Simulation summary

[r2SCAN] PtP2O6 (space group Pmna), at 600 K: median free path ℓ of the phonons that carry heat = 28 nm, median heat-carrier speed = 2.6 km/s, median lifetime of heat-carrying phonons = 11 ps
[r2SCAN] Al₂In₂PAsSb₂ (space group Cm, no. 8), -1% [100] uniaxial strain: lowest zone-center optical phonon frequency (negative if imaginary) = 38.59 cm^-1
[r2SCAN+rVV10] Sr₅MnS₆ (space group C2/m, no. 12): Sr RMS displacement per axis at 0 K = 0.042 angstrom, Mn RMS displacement per axis at 0 K = 0.067 angstrom, S RMS displacement per axis at 0 K = 0.055 angstrom
[PBEsol] Na₂In₃BrCl₄ (space group C2/m, no. 12): total (electronic + ionic) dielectric constant = 23
[r2SCAN+rVV10] (NH4)2C2O4·H2O (space group P21212): me*[001] = 1.7 m0, electron mass parallel to the a-axis = 1.8 m0, electron effective mass me* along the b direction = 2.5 m0
[r2SCAN] Ca3Ge (space group Cmcm): average Bader volume of Ca = 21.6 Å³, average Bader volume of Ge = 54.4 Å³
[PBEsol] SrPbGe₂O₆ (space group Fm3̄m, no. 225): volume = 11 A^3/atom
[LDA] NbPt3 (space group P4/mmm): volume = 15 A^3/atom [measured: NbPt3 (P21/m): volume = 15.35 Å³/atom (diffraction)]
[r2SCAN] Hf₂VFe₃ (space group R3̄m, no. 166), (101̄1)-oriented surface, a half-occupied layer of Fe termination above Hf: work function = 3.2 eV
[r2SCAN] CrRh (space group Pmma, no. 51), at a pressure of 2 GPa: calculated bandgap = 0.0 eV
[r2SCAN+rVV10] IrF₃(0001) deposited on Ba₃As₂O₈(0001): minimum interfacial distance = 1.97 angstrom, dipole-induced potential shift at the interface = 3.94 eV
[r2SCAN] SrLa2Si2 (space group P4/mbm): wavelength of the dip in reflectivity = 740 nm, reflectance R(λ_dip) = 47 %
[HSE06] Ba₃Zr₂TiO₉ (space group P3̄m1, no. 164), (101̄0)-oriented surface, a half-occupied layer of O termination above BaTiO, from the bulk band edges: VBM depth below vacuum = 6.8 eV
[r2SCAN] EuAu₂AlSi (space group P4/nmm, no. 129): Vzz at the Eu nucleus = 5.41 ×10²¹ V/m², asymmetry parameter η of the Eu EFG tensor = 0.06, size of the Eu NMR quadrupolar coupling CQ = 118 MHz, highest ν_NQR(Eu) = 35.4 MHz, Vzz at the Al nucleus = -0.41 ×10²¹ V/m², asymmetry parameter η of the Al EFG tensor = 0.04
[r2SCAN] Cs4CaMg3F12 (space group R-3m), at 300 K: phonon thermal conductivity in the a direction inside one 100 nm grain = 1.3 W/m-K, lattice thermal conductivity along the b axis within a single 100 nm grain = 1.3 W/m-K, κL along c in a single 100 nm grain = 1.9 W/m-K
[r2SCAN with HSE06's shift] Ge₃₅Sb₂₁Se₄₄ glass (remark: a learned potential made the glass): refractive index at 1550 nm = 3.950